Experimentally, unstrained Nb3Sb (Pm-3n) has a volume of 18.24 Å³/atom (diffraction). HSE06 hybrid DFT predicts that Nb<sub>3</sub>Sb (space group Pm-3n) (+1.2% biaxial strain in the (110) plane) has an average volume per atom of 18.4 Å^3/atom.
r2SCAN meta-GGA predicts that FeGa<sub>5</sub>Zr (space group P4/mmm) has an average volume per atom of 15.9 Å^3/atom.
Experimentally, MnSe (P63mc) has a volume of 24.70 Å³/atom (diffraction). PET-OMat-S (machine-learned potential) gives MnSe (space group Cmc2<sub>1</sub>) (remark: doubtful) an average volume per atom of 26.1 Å^3/atom.
HSE06 hybrid DFT gives Co<sub>2</sub>TeY<sub>2</sub> (space group P-6m2) (remark: doubtful) an average volume per atom of 22.7 Å^3/atom.
r²SCAN+rVV10 predicts that Br<sub>2</sub>Cl<sub>4</sub>Cs (space group I-42d) has an average volume per atom of 32.0 Å^3/atom.
MACE-MPA-0 (machine-learned potential) predicts that Pb7S5Se2 (space group R-3m) (at 4 GPa) has an average volume per atom of 26.2 Å^3/atom.
DFT (PBEsol) predicts that Al<sub>2</sub>LiNbO<sub>6</sub> (space group R3) has an average volume per atom of 9.5 Å^3/atom.
r²SCAN+rVV10 predicts that Bi<sub>2</sub>Cs<sub>3</sub>TbTe<sub>6</sub> (space group C2/m) has an average volume per atom of 40.0 Å^3/atom.
In the lab, CCoNa3O7P (P21/m) shows a volume of 11.65 Å³/atom (300 K, diffraction). r²SCAN+U gives CCoNa<sub>3</sub>O<sub>7</sub>P (space group P2<sub>1</sub>/m) an average volume per atom of 11.5 Å^3/atom.
HSE06 hybrid DFT gives Al<sub>2</sub>Co<sub>2</sub>Ti (space group I4/mmm) (at 2 GPa) (remark: doubtful: it relaxed to a cell whose proportions differ from the given one's by over 8%) an average volume per atom of 13.7 Å^3/atom.
r2SCAN meta-GGA predicts that C<sub>7</sub>HfNb<sub>3</sub>Ta<sub>3</sub> (space group R3m) (at 2.5 GPa) has an average volume per atom of 11.3 Å^3/atom.
DFT (PBEsol) predicts that AlCo<sub>7</sub>NiTa<sub>3</sub> (space group P3m1) has an average volume per atom of 12.0 Å^3/atom.
r2SCAN meta-GGA predicts that As<sub>2</sub>LaRu<sub>2</sub> (space group I4/mmm) has an average volume per atom of 19.1 Å^3/atom.
r2SCAN meta-GGA gives O<sub>4</sub>SnZr (space group P2/c) an average volume per atom of 12.2 Å^3/atom.
r²SCAN+rVV10 gives Sn2NbCl8 (space group C2/m) an average volume per atom of 27.9 Å^3/atom.
r²SCAN+SOC gives BGa<sub>5</sub>InSb<sub>7</sub> (space group R3m) an average volume per atom of 28.2 Å^3/atom.